Calculated properties

r2SCAN shifted to the HSE06 gap predicts that TlGeRuO6 (P312) has a refractive index at 589 nm (across c) of 3.02 and a refractive index at 589 nm (along c) of 2.75. Experiment gives Ca2BeSi2O7 (P-421m) a volume of 11.50 Å³/atom (diffraction). r²SCAN predicts that melilite-type Ca2BeSi2O7 has a volume of 11.4 Å³ per atom.